First-principles data

Crystal & Symmetry & System & measured & Functional & Remark & Result \\
\hline
SrCuSeF & P4/nmm & -0.75% biaxial strain in the (001) plane & SrCuSeF (P4/nmm): optical gap = 2.8 eV (at an unstated temperature, by optical transmission, on a film) & RS-DDH & - & theoretical lowest direct band-gap energy E_dir 2.640 eV; median optical transition energy E_med 7.270 eV \\
HgMgO2 & R-3m & at 12 GPa & - & DFT (PBEsol) & - & theoretical lowest direct band-gap energy E_dir 2.142 eV \\
C4H15B11Br6Ge & P-1 & - & - & r2SCAN+rVV10 & - & theoretical lowest direct band-gap energy E_dir 4.090 eV \\
PbSe5Zn4 & I-4m2 & - & - & HSE06 hybrid DFT & - & theoretical lowest direct band-gap energy E_dir 2.067 eV \\
IrLiS2 & P-3m1 & - & - & TPSSh & - & theoretical lowest direct band-gap energy E_dir 2.061 eV \\
In2N5Sc3 & I4/mmm & - & - & DFT-LDA & - & theoretical lowest direct band-gap energy E_dir 0.436 eV \\
As2In3NaTe2 & P-4m2 & - & - & DFT (PBEsol) & doubtful: the gap is so narrow that the bands may be crossed or inverted & theoretical lowest direct band-gap energy E_dir 0.142 eV \\
BaFLaSe2 & P4/nmm & - & - & MN15 & - & theoretical lowest direct band-gap energy E_dir 2.291 eV \\
LiNbO6Sc2 & R3 & - & - & HSE06 hybrid DFT & - & theoretical lowest direct band-gap energy E_dir 5.501 eV \\
MoSe8W3 & P-6m2 & -1.2% biaxial strain in the (0001) plane & - & PBE0 & - & theoretical lowest direct band-gap energy E_dir 2.598 eV \\
CoKSe2 & R3m & - & - & HSE06 hybrid DFT & - & theoretical lowest direct band-gap energy E_dir 2.123 eV \\
Br3PbTl & Pnma & - & - & evGW0@PBEsol & - & theoretical lowest direct band-gap energy E_dir 3.806 eV \\
Ga2InN4Sc & I-4 & on the lattice of YInGa2N4 & - & evGW0@r2SCAN & - & theoretical lowest direct band-gap energy E_dir 2.715 eV \\
CH6BF4N3 & R3m & at 1 GPa & CH6BF4N3 (R3m) at ambient pressure: optical gap = 6.42 eV (UV transmission cut-off edge) & HSE06+D3 & - & theoretical lowest direct band-gap energy E_dir 7.461 eV \\
MgLa2SiO6 & R-3 & - & - & BEEF-vdW & - & theoretical lowest direct band-gap energy E_dir 3.994 eV \\
Ga2Al2As3Sb & C2 & -3% biaxial strain in the (001) plane, other dimensions held & - & optB86b-vdW & - & theoretical lowest direct band-gap energy E_dir 0.850 eV \\
Ba6S3SeTe2 & C2 & - & - & HSE06 hybrid DFT & - & theoretical lowest direct band-gap energy E_dir 2.776 eV \\
Ag2Br4KRb5 & C2/m & -2.25% uniaxial strain along [100] & - & HSE06 hybrid DFT & - & theoretical lowest direct band-gap energy E_dir 2.280 eV; strain energy per atom 0.756 meV per atom; applied uniaxial stress (σ > 0 for tension) -0.240 GPa \\
BaAgAlF6 & P312 & at 6 GPa & - & AM05 & - & theoretical lowest direct band-gap energy E_dir 3.260 eV \\
C12H12Te4 & C2/m & at 4.5 GPa & - & PBEsol+D3(BJ) & - & theoretical lowest direct band-gap energy E_dir 0.405 eV \\
Mo2Se2Te4W & P-6m2 & -1.5% biaxial strain in the (0001) plane & - & rev-vdW-DF2 & - & theoretical lowest direct band-gap energy E_dir 0.768 eV \\
BIn3N2P2 & P-4m2 & +1.5% biaxial strain in the (001) plane & - & HISS+SOC & doubtful & theoretical lowest direct band-gap energy E_dir 0.213 eV \\
AlN2Sc & P4/mmm & at 3 GPa & - & DFT (PBEsol) & - & theoretical lowest direct band-gap energy E_dir 0.545 eV \\
AgBiCuK4Sb & Cm & +1.5% uniaxial strain along [001] & - & ωB97X & - & theoretical lowest direct band-gap energy E_dir 5.580 eV \\